Computed values

MgCoP [Pnma, no. 62] by DFT (r2SCAN) -> T$_{N}$ 95 K, magnetic transition temperature from mean-field theory (MFT) 132 K, energy span of the magnon dispersion 200 meV
hematophanite (Pb$_{4}$Fe$_{3}$O$_{8}$Cl) by DFT (r2SCAN) -> T$_{N}$ 587 K, magnetic transition temperature from mean-field theory (MFT) 1040 K, asymptotic Curie temperature -1050 K, energy span of the magnon dispersion 124 meV, maximum spin-wave velocity 40 km/s, lowest magnon velocity 8.1 km/s
BaCoTeO$_{5}$ [C2/c, no. 15] by r²SCAN+U -> T$_{N}$ 20 K, magnetic transition temperature from mean-field theory (MFT) 26 K, asymptotic Curie temperature -26 K, energy span of the magnon dispersion 5.2 meV, maximum spin-wave velocity 3.0 km/s, lowest magnon velocity 1.5 km/s
KGdZnS$_{3}$ [Cmcm, no. 63] by r²SCAN+rVV10 -> T$_{N}$ 3.7 K, magnetic transition temperature from mean-field theory (MFT) 9.2 K, asymptotic Curie temperature -9.1 K, energy span of the magnon dispersion 0.68 meV, maximum spin-wave velocity 0.35 km/s
layered lithium iron(III) oxide [R$\bar{3}$m, no. 166] by r²SCAN+U -> T$_{N}$ 64 K, magnetic transition temperature from mean-field theory (MFT) 120 K, asymptotic Curie temperature 98 K, energy span of the magnon dispersion 21 meV, maximum spin-wave velocity 0.85 km/s, lowest magnon velocity 0.63 km/s; vs experimental value: LiFeO2 (β (Q_II), tetragonal): Néel temperature 42 K
Co$_{2}$ZnGa [I4/mmm, no. 139] by DFT (r2SCAN) (remark: With all its spins parallel, the crystal lies 31 meV per spin above this order in r2SCAN, which is far less than in the model. So its spins don't follow the model, and none of these values can be relied on) -> T$_{N}$ 259 K, magnetic transition temperature from mean-field theory (MFT) 490 K, asymptotic Curie temperature -817 K, energy span of the magnon dispersion 438 meV
TlCuPO$_{4}$ [C2/c, no. 15] by r²SCAN+U -> T$_{N}$ 17 K, magnetic transition temperature from mean-field theory (MFT) 86 K, asymptotic Curie temperature -81 K, energy span of the magnon dispersion 46 meV, maximum spin-wave velocity 23 km/s
YCrS$_{3}$ [Pnma, no. 62] by DFT (r2SCAN) -> T$_{N}$ 148 K, magnetic transition temperature from mean-field theory (MFT) 304 K, energy span of the magnon dispersion 68 meV, lowest magnon velocity 7.3 km/s
Co$_{2}$V$_{2}$O$_{5}$(SeO$_{3}$)$_{2}$ [P2$_{1}$/m, no. 11] by r²SCAN+U -> T$_{N}$ 8.7 K, magnetic transition temperature from mean-field theory (MFT) 17 K, asymptotic Curie temperature -10 K, energy span of the magnon dispersion 3.8 meV, maximum spin-wave velocity 1.3 km/s
Li$_{2}$PbNiO$_{4}$ [Imma, no. 74] by r²SCAN+U -> T$_{N}$ 17 K, magnetic transition temperature from mean-field theory (MFT) 28 K, asymptotic Curie temperature 5.3 K, energy span of the magnon dispersion 14 meV, maximum spin-wave velocity 1.9 km/s, lowest magnon velocity 1.1 km/s
Cs$_{2}$PbMnF$_{6}$ [Fm$\bar{3}$m, no. 225] by r²SCAN+U -> T$_{N}$ 4.0 K, magnetic transition temperature from mean-field theory (MFT) 5.4 K, asymptotic Curie temperature -5.5 K, energy span of the magnon dispersion 0.56 meV
Li4ScOsO6 [C2] by DFT (r2SCAN) -> T$_{N}$ 14 K, magnetic transition temperature from mean-field theory (MFT) 22 K, asymptotic Curie temperature -43 K, energy span of the magnon dispersion 4.8 meV, maximum spin-wave velocity 3.0 km/s, lowest magnon velocity 1.3 km/s
KOsH$_{2}$Cl$_{8}$ [P$\bar{1}$, no. 2] by r²SCAN+rVV10 -> T$_{N}$ 45 K, magnetic transition temperature from mean-field theory (MFT) 69 K, asymptotic Curie temperature -69 K, energy span of the magnon dispersion 12 meV, maximum spin-wave velocity 8.6 km/s, lowest magnon velocity 4.3 km/s
SrFeRhSi$_{2}$ [I$\bar{4}$m2, no. 119] by DFT (r2SCAN) -> T$_{N}$ 205 K, magnetic transition temperature from mean-field theory (MFT) 442 K, asymptotic Curie temperature -717 K, energy span of the magnon dispersion 196 meV, maximum spin-wave velocity 110 km/s
BaCoO$_{2}$ [P3$_{1}$21, no. 152] by DFT (r2SCAN) -> T$_{N}$ 266 K, magnetic transition temperature from mean-field theory (MFT) 409 K, asymptotic Curie temperature -401 K, energy span of the magnon dispersion 77 meV, maximum spin-wave velocity 27 km/s; vs experimental value: Néel temperature 335 K (by magnetic susceptibility, on a powder)
LiMnO(PO$_{4}$) [P$\bar{1}$, no. 2] by r²SCAN+U -> T$_{N}$ 61 K, magnetic transition temperature from mean-field theory (MFT) 132 K, asymptotic Curie temperature -103 K, energy span of the magnon dispersion 25 meV, maximum spin-wave velocity 10 km/s, lowest magnon velocity 3.1 km/s
KGdGeS$_{4}$ [P2$_{1}$, no. 4] by r²SCAN+rVV10 -> T$_{N}$ 0.39 K, magnetic transition temperature from mean-field theory (MFT) 1.1 K, asymptotic Curie temperature -1.0 K, energy span of the magnon dispersion 0.097 meV, maximum spin-wave velocity 0.046 km/s
Zr$_{2}$Fe$_{2}$Rh$_{2}$GaAl [P$\bar{4}$m2, no. 115] by DFT (r2SCAN) -> T$_{N}$ 592 K, magnetic transition temperature from mean-field theory (MFT) 732 K, asymptotic Curie temperature -584 K, energy span of the magnon dispersion 234 meV, maximum spin-wave velocity 77 km/s
CaCuMg$_{6}$O$_{8}$ [P4/mmm, no. 123] by r²SCAN+U -> T$_{N}$ 16 K, magnetic transition temperature from mean-field theory (MFT) 38 K, asymptotic Curie temperature -91 K, energy span of the magnon dispersion 20 meV, maximum spin-wave velocity 13 km/s, lowest magnon velocity 4.6 km/s
CoRuAsO$_{6}$ [P$\bar{3}$1c, no. 163] by r²SCAN+U -> T$_{N}$ 29 K, magnetic transition temperature from mean-field theory (MFT) 185 K, asymptotic Curie temperature -393 K
V2O3 [C2/c] by DFT (r2SCAN) -> T$_{N}$ 279 K, magnetic transition temperature from mean-field theory (MFT) 447 K, energy span of the magnon dispersion 173 meV, maximum spin-wave velocity 27 km/s; vs experimental value: Néel temperature 170 K (monoclinic, approximate; coincides with first-order monoclinic-corundum transition)
LiTlMnBr$_{4}$ [I$\bar{4}$, no. 82] by r²SCAN+U+rVV10 -> T$_{N}$ 1.6 K, magnetic transition temperature from mean-field theory (MFT) 2.5 K, asymptotic Curie temperature -5.5 K, energy span of the magnon dispersion 0.40 meV, maximum spin-wave velocity 0.25 km/s, lowest magnon velocity 0.12 km/s
Na$_{3}$Mn$_{2}$SbO$_{6}$ [C2/m, no. 12] by r²SCAN+U -> T$_{N}$ 29 K, magnetic transition temperature from mean-field theory (MFT) 72 K, asymptotic Curie temperature -74 K, energy span of the magnon dispersion 7.4 meV, maximum spin-wave velocity 3.4 km/s
Mn2Ge3O8 [C2/m] by r²SCAN+U -> T$_{N}$ 9.4 K, magnetic transition temperature from mean-field theory (MFT) 17 K, asymptotic Curie temperature -5.8 K, energy span of the magnon dispersion 3.2 meV, maximum spin-wave velocity 0.89 km/s